| Element | Electron affinity (eV) |
|---|---|
| manganese | unbound |
| iron | 0.15 |